Computed values

Compound; Space group; System; Method; Result; lab value
Cu₂GdLaO₂Te₂; P4mm; -; r2SCAN; "principal EFG component Vzz at the O site -1.03 ×10²¹ V/m²; ηQ(O) 0.51; size of the O NMR quadrupolar coupling CQ 0.635 MHz; highest pure quadrupole resonance frequency of oxygen 0.182 MHz"; -
zircon LuO₄V; -; +0.5% uniaxial strain along [110]; r2SCAN; "total energy per atom referenced to zero strain 0.043 meV per atom; axial stress under uniaxial loading (tensile positive) 0.359 GPa"; -
AgSb2Se4; C2/m; -; r²SCAN+rVV10; "single-crystal elastic constant C44 24.0 GPa; single-crystal elastic constant C55 16.6 GPa; single-crystal elastic constant C66 9.5 GPa; single-crystal elastic constant C15 -1.4 GPa; single-crystal elastic constant C25 -6.3 GPa; single-crystal elastic constant C35 -11.8 GPa"; -
Br₂Li₄NNa; R3̄m; -; PBEsol; static εr 9.3; -
As₂BiLu₃SbY; Pm; -; r2SCAN; "ρ 8.655 g/cm3; average nearest-neighbor distance 2.917 Å; a-axis lattice constant 7.246 Å; b lattice parameter 4.182 Å; length of lattice vector c 7.339 Å; lattice angle β of the conventional cell 109.2 deg"; -
Hf2Ge; I4/mcm; -; PBEsol; ρ(300 K) 21.9 μΩ-cm; resistivity 40 μΩ cm (polycrystal, 293 K, four-probe)
NaLi2PSe4; I-42m; -; r2SCAN; "density of states effective mass for electrons 0.57 m0; effective conduction band density of states (300 K) 1.1e+19 per cm³; energy distance from the lowest conduction band to the next 1.86 eV; hole effective mass 1.8 m0; density of states effective mass of holes 1.7 m0; effective density of states for holes at T = 300 K 5.6e+19 per cm³"; -
AgBa₂GePd₆; C2/m; -; r2SCAN; "mean net atomic charge of Ba from Bader analysis 1.32 e; mean net atomic charge of Pd from Bader analysis -0.45 e; mean net atomic charge of Ag from Bader analysis -0.24 e; mean net atomic charge of Ge from Bader analysis 0.31 e"; -
BiNa₅O₁₄P₄; P1̄; -; r2SCAN; calculated band gap Eg 5.12 eV; -
Ag₃Au₆Zn; P2₁/m; -; r2SCAN; "ρ 15.24 g/cm3; energy relative to competing phases 8 meV per atom; cohesive energy (E_coh) 3.16 eV/atom; electronic density of states at the Fermi level N(EF) 0.28 per eV per atom"; -
BiCr₂GaS₆; P2₁/m; -; r2SCAN; "pressure coefficient of the band gap dE_g/dP 24.2 meV/GPa; calculated band gap volume deformation potential -1.21 eV; calculated direct band gap deformation potential ∂Eg,dir/∂ln V -2.20 eV; d(log moment)/d(log volume) 0.24; bulk modulus 49.8 GPa"; -
AuNi₂Sn₂ (112̄0) surface; P3m1; 4.3 Å film; HSE12+SOC; E_vac − EF 4.63 eV; -